DFT results

LaTeBr in Pnma
functional: a learned potential, quasi-harmonic to first order, on a structure that the potential relaxed and DFT didn't
average linear thermal expansion coefficient at 300 K (machine-learning potential): 13.7 ppm/°C
linear thermal expansivity α averaged over 300–1000 K with a machine-learned force field: 14.0 ppm/°C
Grüneisen parameter γ at 300 K (MLIP): 1.84
constant-volume temperature derivative of pressure at 300 K from a machine-learned force field: 2.51 MPa/K
α$_{a}$(300 K) from a machine-learned interatomic potential: 15.5 ppm/°C
α$_{b}$ (300 K, MLIP): 11.1 ppm/°C

Co$_{2}$BeSi in Fm$\bar{3}$m
functional: a learned potential, quasi-harmonic to first order, on a structure that the potential relaxed and DFT didn't
average linear thermal expansion coefficient at 300 K (machine-learning potential): 9.2 ppm/°C
linear thermal expansivity α averaged over 300–1000 K with a machine-learned force field: 10.6 ppm/°C
Grüneisen parameter γ at 300 K (MLIP): 1.73
constant-volume temperature derivative of pressure at 300 K from a machine-learned force field: 6.12 MPa/K
α$_{a}$(300 K) from a machine-learned interatomic potential: 9.2 ppm/°C
α$_{b}$ (300 K, MLIP): 9.2 ppm/°C

BaAu$_{4}$Sn$_{12}$ in Im$\bar{3}$
functional: a learned potential, quasi-harmonic to first order, on a structure that the potential relaxed and DFT didn't
average linear thermal expansion coefficient at 300 K (machine-learning potential): 11.5 ppm/°C
linear thermal expansivity α averaged over 300–1000 K with a machine-learned force field: 11.8 ppm/°C
Grüneisen parameter γ at 300 K (MLIP): 1.62
constant-volume temperature derivative of pressure at 300 K from a machine-learned force field: 2.55 MPa/K
α$_{a}$(300 K) from a machine-learned interatomic potential: 11.5 ppm/°C
α$_{b}$ (300 K, MLIP): 11.5 ppm/°C

Cu4VSCl6 in F-43m
functional: PET-OMat, quasi-harmonic to first order, on a structure that the potential relaxed and DFT didn't
average linear thermal expansion coefficient at 300 K (machine-learning potential): 9.8 ppm/°C
linear thermal expansivity α averaged over 300–1000 K with a machine-learned force field: 10.8 ppm/°C
Grüneisen parameter γ at 300 K (MLIP): 0.77
constant-volume temperature derivative of pressure at 300 K from a machine-learned force field: 1.30 MPa/K
α$_{a}$(300 K) from a machine-learned interatomic potential: 9.8 ppm/°C
α$_{b}$ (300 K, MLIP): 9.8 ppm/°C

Li$_{5}$Pd$_{4}$Zn$_{2}$Ga$_{7}$ in C2/m
functional: a learned potential, quasi-harmonic to first order, on a structure that the potential relaxed and DFT didn't
average linear thermal expansion coefficient at 300 K (machine-learning potential): 20.7 ppm/°C
Grüneisen parameter γ at 300 K (MLIP): 2.00
constant-volume temperature derivative of pressure at 300 K from a machine-learned force field: 5.35 MPa/K

tetragonal Pd7HoGe2 in I4/mmm
functional: a learned potential, quasi-harmonic to first order, on a structure that the potential relaxed and DFT didn't
average linear thermal expansion coefficient at 300 K (machine-learning potential): 10.5 ppm/°C
linear thermal expansivity α averaged over 300–1000 K with a machine-learned force field: 10.9 ppm/°C
Grüneisen parameter γ at 300 K (MLIP): 2.00
constant-volume temperature derivative of pressure at 300 K from a machine-learned force field: 4.84 MPa/K
α$_{a}$(300 K) from a machine-learned interatomic potential: 10.1 ppm/°C
α$_{b}$ (300 K, MLIP): 10.1 ppm/°C

B1 NbC
functional: PET-OMAD, quasi-harmonic to first order, on a structure that the potential relaxed and DFT didn't
average linear thermal expansion coefficient at 300 K (machine-learning potential): 8.7 ppm/°C
linear thermal expansivity α averaged over 300–1000 K with a machine-learned force field: 10.1 ppm/°C
Grüneisen parameter γ at 300 K (MLIP): 2.46
constant-volume temperature derivative of pressure at 300 K from a machine-learned force field: 6.98 MPa/K
α$_{a}$(300 K) from a machine-learned interatomic potential: 8.7 ppm/°C
α$_{b}$ (300 K, MLIP): 8.7 ppm/°C
expt.: linear thermal expansion coefficient 6.65 10⁻⁶/K (face-centred cubic), linear thermal expansion coefficient 6.7 10⁻⁶/K (fcc)

BaLa$_{2}$PtO$_{5}$ in P4/mbm
functional: a learned potential, quasi-harmonic to first order, on a structure that the potential relaxed and DFT didn't
average linear thermal expansion coefficient at 300 K (machine-learning potential): 11.1 ppm/°C
linear thermal expansivity α averaged over 300–1000 K with a machine-learned force field: 12.0 ppm/°C
Grüneisen parameter γ at 300 K (MLIP): 1.88
constant-volume temperature derivative of pressure at 300 K from a machine-learned force field: 4.23 MPa/K
α$_{a}$(300 K) from a machine-learned interatomic potential: 13.6 ppm/°C
α$_{b}$ (300 K, MLIP): 13.6 ppm/°C

Na$_{2}$Pd$_{3}$Ge$_{5}$ in Ibam
functional: a learned potential, quasi-harmonic to first order, on a structure that the potential relaxed and DFT didn't
average linear thermal expansion coefficient at 300 K (machine-learning potential): 14.8 ppm/°C
Grüneisen parameter γ at 300 K (MLIP): 1.67
constant-volume temperature derivative of pressure at 300 K from a machine-learned force field: 3.64 MPa/K
α$_{a}$(300 K) from a machine-learned interatomic potential: 13.7 ppm/°C
α$_{b}$ (300 K, MLIP): 3.1 ppm/°C
thermal expansion coefficient along the c axis at 300 K from a machine-learned potential: 27.7 ppm/°C

SrCu$_{5}$P$_{3}$ in Cmcm
functional: a learned potential, quasi-harmonic to first order, on a structure that the potential relaxed and DFT didn't
average linear thermal expansion coefficient at 300 K (machine-learning potential): 16.1 ppm/°C
Grüneisen parameter γ at 300 K (MLIP): 1.97
constant-volume temperature derivative of pressure at 300 K from a machine-learned force field: 5.00 MPa/K
α$_{a}$(300 K) from a machine-learned interatomic potential: 22.8 ppm/°C
α$_{b}$ (300 K, MLIP): 12.8 ppm/°C
thermal expansion coefficient along the c axis at 300 K from a machine-learned potential: 12.7 ppm/°C

CaAuTl in P$\bar{6}$2m
functional: PET-OMAD, quasi-harmonic to first order, on a structure that the potential relaxed and DFT didn't
average linear thermal expansion coefficient at 300 K (machine-learning potential): 22.2 ppm/°C
α$_{a}$(300 K) from a machine-learned interatomic potential: 17.5 ppm/°C
α$_{b}$ (300 K, MLIP): 17.5 ppm/°C
thermal expansion coefficient along the c axis at 300 K from a machine-learned potential: 31.7 ppm/°C

Pt$_{2}$AlTaO$_{8}$ in Cmm2
functional: a learned potential, quasi-harmonic to first order, on a structure that the potential relaxed and DFT didn't
average linear thermal expansion coefficient at 300 K (machine-learning potential): 3.0 ppm/°C
linear thermal expansivity α averaged over 300–1000 K with a machine-learned force field: 4.4 ppm/°C
Grüneisen parameter γ at 300 K (MLIP): 0.82
constant-volume temperature derivative of pressure at 300 K from a machine-learned force field: 2.24 MPa/K
α$_{a}$(300 K) from a machine-learned interatomic potential: 2.3 ppm/°C
α$_{b}$ (300 K, MLIP): 4.0 ppm/°C

PrTeBr in P4/nmm
functional: PET-OMat, quasi-harmonic to first order (on a structure that the potential relaxed and DFT didn't)
average linear thermal expansion coefficient at 300 K (machine-learning potential): 17.5 ppm/°C
α$_{a}$(300 K) from a machine-learned interatomic potential: 18.4 ppm/°C
α$_{b}$ (300 K, MLIP): 18.4 ppm/°C
thermal expansion coefficient along the c axis at 300 K from a machine-learned potential: 15.7 ppm/°C

Be2V3F13 in R-3m
functional: PET-OMat, quasi-harmonic to first order (on a structure that the potential relaxed and DFT didn't)
average linear thermal expansion coefficient at 300 K (machine-learning potential): 0.4 ppm/°C
linear thermal expansivity α averaged over 300–1000 K with a machine-learned force field: 2.6 ppm/°C
α$_{a}$(300 K) from a machine-learned interatomic potential: 2.2 ppm/°C
α$_{b}$ (300 K, MLIP): 2.2 ppm/°C
thermal expansion coefficient along the c axis at 300 K from a machine-learned potential: -3.4 ppm/°C

NiF3 in R-3
functional: a learned potential, quasi-harmonic to first order, on a structure that the potential relaxed and DFT didn't
average linear thermal expansion coefficient at 300 K (machine-learning potential): 17.1 ppm/°C
Grüneisen parameter γ at 300 K (MLIP): 0.87
constant-volume temperature derivative of pressure at 300 K from a machine-learned force field: 2.67 MPa/K
α$_{a}$(300 K) from a machine-learned interatomic potential: 22.4 ppm/°C
α$_{b}$ (300 K, MLIP): 22.4 ppm/°C
thermal expansion coefficient along the c axis at 300 K from a machine-learned potential: 6.6 ppm/°C

Sc$_{3}$P in Pnma
functional: a learned potential, quasi-harmonic to first order, on a structure that the potential relaxed and DFT didn't
average linear thermal expansion coefficient at 300 K (machine-learning potential): 9.8 ppm/°C
linear thermal expansivity α averaged over 300–1000 K with a machine-learned force field: 10.4 ppm/°C
Grüneisen parameter γ at 300 K (MLIP): 1.23
constant-volume temperature derivative of pressure at 300 K from a machine-learned force field: 2.28 MPa/K
α$_{a}$(300 K) from a machine-learned interatomic potential: 9.2 ppm/°C
α$_{b}$ (300 K, MLIP): 12.5 ppm/°C

Cu$_{2}$S in Fm$\bar{3}$m
functional: a learned potential, quasi-harmonic to first order, on a structure that the potential relaxed and DFT didn't
average linear thermal expansion coefficient at 300 K (machine-learning potential): 27.3 ppm/°C
Grüneisen parameter γ at 300 K (MLIP): 3.01
constant-volume temperature derivative of pressure at 300 K from a machine-learned force field: 8.32 MPa/K
α$_{a}$(300 K) from a machine-learned interatomic potential: 27.3 ppm/°C
α$_{b}$ (300 K, MLIP): 27.3 ppm/°C
thermal expansion coefficient along the c axis at 300 K from a machine-learned potential: 27.3 ppm/°C

LaCuO2 in R-3m
functional: PET-MAD, quasi-harmonic to first order (on a structure that the potential relaxed and DFT didn't)
average linear thermal expansion coefficient at 300 K (machine-learning potential): 4.0 ppm/°C
linear thermal expansivity α averaged over 300–1000 K with a machine-learned force field: 5.0 ppm/°C
Grüneisen parameter γ at 300 K (MLIP): 0.63
α$_{a}$(300 K) from a machine-learned interatomic potential: 5.7 ppm/°C
α$_{b}$ (300 K, MLIP): 5.7 ppm/°C
thermal expansion coefficient along the c axis at 300 K from a machine-learned potential: 0.6 ppm/°C

orthorhombic Fe$_{2}$Mo$_{3}$O$_{12}$
functional: a learned potential, quasi-harmonic to first order, on a structure that the potential relaxed and DFT didn't
average linear thermal expansion coefficient at 300 K (machine-learning potential): 1.5 ppm/°C
linear thermal expansivity α averaged over 300–1000 K with a machine-learned force field: 2.8 ppm/°C
Grüneisen parameter γ at 300 K (MLIP): 0.08
constant-volume temperature derivative of pressure at 300 K from a machine-learned force field: 0.15 MPa/K
α$_{a}$(300 K) from a machine-learned interatomic potential: 4.8 ppm/°C
α$_{b}$ (300 K, MLIP): 5.6 ppm/°C
expt.: linear thermal expansion coefficient -14.82 10⁻⁶/K (orthorhombic, above the phase transition, bulk dilatometric value, thermodilatometry)

AlB2-type ZrB$_{2}$ in P6/mmm
functional: a learned potential, quasi-harmonic to first order, on a structure that the potential relaxed and DFT didn't
average linear thermal expansion coefficient at 300 K (machine-learning potential): 4.8 ppm/°C
linear thermal expansivity α averaged over 300–1000 K with a machine-learned force field: 6.5 ppm/°C
Grüneisen parameter γ at 300 K (MLIP): 1.36
constant-volume temperature derivative of pressure at 300 K from a machine-learned force field: 3.54 MPa/K
α$_{a}$(300 K) from a machine-learned interatomic potential: 4.4 ppm/°C
α$_{b}$ (300 K, MLIP): 4.4 ppm/°C
expt.: linear thermal expansion coefficient 6 10⁻⁶/K (298 to 1273 K, approximate), linear thermal expansion coefficient 6.6 10⁻⁶/K (polycrystal, in the basal plane, 298 to 1023 K, high-temperature X-ray diffraction)

Ba$_{4}$SrRh$_{6}$Sb$_{6}$ in Im$\bar{3}$m
functional: a learned potential, quasi-harmonic to first order, on a structure that the potential relaxed and DFT didn't
average linear thermal expansion coefficient at 300 K (machine-learning potential): 11.4 ppm/°C
linear thermal expansivity α averaged over 300–1000 K with a machine-learned force field: 11.7 ppm/°C
Grüneisen parameter γ at 300 K (MLIP): 1.62
constant-volume temperature derivative of pressure at 300 K from a machine-learned force field: 2.65 MPa/K
α$_{a}$(300 K) from a machine-learned interatomic potential: 11.4 ppm/°C
α$_{b}$ (300 K, MLIP): 11.4 ppm/°C

La$_{3}$TiSb$_{5}$ in P6$_{3}$/mcm
functional: a learned potential, quasi-harmonic to first order, on a structure that the potential relaxed and DFT didn't
average linear thermal expansion coefficient at 300 K (machine-learning potential): 13.0 ppm/°C
linear thermal expansivity α averaged over 300–1000 K with a machine-learned force field: 13.3 ppm/°C
Grüneisen parameter γ at 300 K (MLIP): 1.80
constant-volume temperature derivative of pressure at 300 K from a machine-learned force field: 2.66 MPa/K
α$_{a}$(300 K) from a machine-learned interatomic potential: 11.9 ppm/°C
α$_{b}$ (300 K, MLIP): 11.9 ppm/°C

Cu$_{2}$As in Fm$\bar{3}$m
functional: a learned potential, quasi-harmonic to first order, on a structure that the potential relaxed and DFT didn't
average linear thermal expansion coefficient at 300 K (machine-learning potential): 15.6 ppm/°C
linear thermal expansivity α averaged over 300–1000 K with a machine-learned force field: 16.2 ppm/°C
Grüneisen parameter γ at 300 K (MLIP): 1.96
constant-volume temperature derivative of pressure at 300 K from a machine-learned force field: 5.09 MPa/K
α$_{a}$(300 K) from a machine-learned interatomic potential: 15.6 ppm/°C
α$_{b}$ (300 K, MLIP): 15.6 ppm/°C

Tb$_{2}$Pd$_{2}$In in Immm
functional: a learned potential, quasi-harmonic to first order, on a structure that the potential relaxed and DFT didn't
average linear thermal expansion coefficient at 300 K (machine-learning potential): 12.6 ppm/°C
Grüneisen parameter γ at 300 K (MLIP): 1.96
constant-volume temperature derivative of pressure at 300 K from a machine-learned force field: 3.66 MPa/K
α$_{a}$(300 K) from a machine-learned interatomic potential: 1.5 ppm/°C
α$_{b}$ (300 K, MLIP): 28.1 ppm/°C
thermal expansion coefficient along the c axis at 300 K from a machine-learned potential: 8.3 ppm/°C